PbSnO3/BiScO3 interface, strained to PbSnO3 (001)
functional: a dielectric-dependent hybrid with spin–orbit coupling
hole barrier from the first layer into the second: -0.112 eV
computed first layer's gap: 3.003 eV
computed second layer's gap: 3.450 eV

rhombohedral Ca2PdPt3 in R-3m
functional: DFT (r2SCAN)
remark: metallic, and in good metals electrons carry most of the heat
bulk over shear modulus: 2.34
longitudinal sound speed: 4.34 km/s
transverse sound speed: 2.27 km/s
mean sound speed: 2.54 km/s
Debye temperature: 284 K
minimum lattice thermal conductivity: 0.70 W/(m K)

orthorhombic CsOH·2H2O in Pca21, Sr_Cs defect, at (0.15, 0.4, 0.39), Wyckoff 4a
functional: hybrid DFT (HSE06)
transition level above valence band (+1/0): 6.02 eV
transition level below conduction band (+1/0): 0.41 eV
transition level above valence band (0/-1): 6.17 eV
transition level below conduction band (0/-1): 0.26 eV

Ba3SrHf2Se4S4 in P1
functional: hybrid DFT (HSE06)
computed band gap: 3.53 eV

amorphous 43.9Ta2O5–56.1SrO (mol%)
functional: r2SCAN+rVV10
remark: a learned potential made the glass; this method failed its lab check; its conductivities tend to be low
Allen-Feldman thermal conductivity (600 K): 0.666 W/(m K)

tetragonal Sr4Ag2O in I4/mmm
functional: DFT (r2SCAN)
elastic constant (C11): 62.2 GPa
elastic constant (C12): 26.5 GPa
elastic constant (C13): 24.0 GPa
elastic constant (C33): 46.5 GPa
elastic constant (C44): 15.2 GPa
elastic constant (C66): 25.9 GPa

orthorhombic SrSnS3 in Pnma
functional: DFT (r2SCAN)
rms displacement along one axis at 298 K (Sr): 0.107 Å
rms displacement along one axis at 298 K (Sn): 0.089 Å
rms displacement along one axis at 298 K (S): 0.094 Å

tetragonal ZrO2 (100) on a cubic InP (110) substrate
functional: r2SCAN+rVV10
work of separation: 0.698 J/m²
shortest distance across: 2.03 Å
interface dipole: -2.03 eV

Pt2NbGa in P63/mmc
functional: DFT (r2SCAN)
colour CIELAB (L*): 78
colour CIELAB (a*): -1
colour CIELAB (b*): 3
colour CIELAB (C*): 3

cubic Nb6NiIr in Pm-3
functional: DFT (r2SCAN)
elastic constant (C11): 403 GPa
elastic constant (C12): 118 GPa
elastic constant (C44): 71.4 GPa

delta-gallium oxide
functional: DFT (r2SCAN)
gap slope with pressure: 40.3 meV/GPa
computed gap slope with log volume: -8.58 eV
computed least direct gap slope with log volume: -8.77 eV
hydrostatic bulk modulus: 213 GPa
observed: Ga2O3 (C2/m): bulk modulus = 182.6 GPa (single crystal, resonant ultrasound spectroscopy)

CH3LaO7S in P43
functional: hybrid DFT (HSE06)
computed band gap: 6.50 eV

rhombohedral Mg4NiPd3 in R-3m
functional: DFT (r2SCAN)
electrons per atom (filled shells, Ni 3d): 9.1
band centre from the Fermi level (filled shells, Ni 3d): -1.45 eV
electrons per atom (filled shells, Pd 4d): 9.7
band centre from the Fermi level (filled shells, Pd 4d): -3.35 eV

triclinic NiAu2(CN)8·8H2O in P-1
functional: r2SCAN+rVV10
electrons per atom (filled shells, Ni 3d): 8.2
band centre from the valence band top (filled shells, Ni 3d): -1.17 eV
electrons per atom (filled shells, Au 5d): 9.0
band centre from the valence band top (filled shells, Au 5d): -5.79 eV
electrons per atom (filled shells, C 2p): 2.6
band centre from the valence band top (filled shells, C 2p): -4.18 eV

Mg6CuAu5 in Cmmm
functional: DFT (r2SCAN)
mean Bader charge (Mg): 1.61 e
mean Bader charge (Cu): -0.93 e
mean Bader charge (Au): -1.75 e

monoclinic Ni7Pd3 in C2/m
functional: DFT (r2SCAN)
shear modulus: 81 GPa
Young's modulus: 214 GPa

cubic double perovskite Ba2YbTaO6
functional: B3LYP
computed band gap: 4.35 eV

orthorhombic calcium metatantalate in Pnma
functional: DFT (r2SCAN)
volume: 12.4 Å³ per atom
observed: volume = 12.41 Å³/atom (diffraction)

tetragonal Hf2Pt3(114) surface in I4/mmm
functional: DFT (r2SCAN)
surface energy: 1.91 J/m²

rhombohedral Ba2Pd6AlSb(11-20) surface in R-3m, film 13.7 angstroms in thickness
functional: DFT (r2SCAN)
remark: doubtful: the cells may differ in a second way, such as a distortion that only some of them made, so their differences needn't come from the stated change
work function: 3.92 eV

trigonal B3GaN4 in P3m1
functional: hybrid DFT (HSE06)
computed smallest direct gap: 4.623 eV

orthorhombic HfSi (001)/orthorhombic GeSe (100) interface
functional: r2SCAN+rVV10 with HSE06 band edges
remark: this method failed a lab check: a barrier's change between two metals on one substrate
electron barrier: 0.17 eV
hole barrier: 1.16 eV

tetragonal ScMnRh6 in P4/mmm
functional: DFT (r2SCAN)
net moment: 0.00 μB per atom

LaFeRuGe2 in I-4m2
functional: r2SCAN with spin–orbit coupling
orbital moments (spins along [1 0 0.01], Fe): 0.078 μB
orbital moments (spins along [1 0 0.01], Ru): 0.004 μB

monoclinic BaAu3Si2 in C2/m
functional: DFT (r2SCAN)
unscreened plasma energy of free electrons: 3.33 eV
least unscreened plasma energy over polarisations: 2.91 eV
plasmonic quality −ε1/ε2 at 633 nm: 0.07
sunlight absorbed by an opaque piece: 49 %
daylight through a 10 nm film: 30 %
width of hyperbolic range: 0.00 eV

monoclinic Ca3HfZr2As6 in C2/m
functional: DFT (r2SCAN)
volume: 23.0 Å³ per atom

tetragonal Y5In2Bi in I4/mcm
functional: DFT (r2SCAN)
resistivity times mean free path along worst axis: 45.9 ×10⁻¹⁶ Ω m²
spin polarisation of current: 45 %

Ruddlesden-Popper SrLa2Al2O7, 300 K
functional: DFT (r2SCAN)
frequency below which heat is carried in 100 nm grains (50%): 133 cm-1
frequency below which heat is carried in 100 nm grains (90%): 448 cm-1

orthorhombic FeNi2 in Pnma
functional: DFT (r2SCAN)
nearest neighbours (Fe–Ni): 2.45 Å

rhombohedral Sc3S2 in R-3c
functional: DFT (r2SCAN)
states at the Fermi level per eV per atom of its element (Sc 3d): 1.01
states at the Fermi level per eV per atom of its element (S 3p): 0.067

rhombohedral SrNiF6(01-12) surface in R-3m, top layer F, then 2 F, from the bulk band edges
functional: r2SCAN+U
surface electron affinity: 7.25 eV

monoclinic Ba3Ho2Cu2PtO10 in C2/m
functional: r2SCAN and HSE06
highest polar longitudinal frequency: 667 cm-1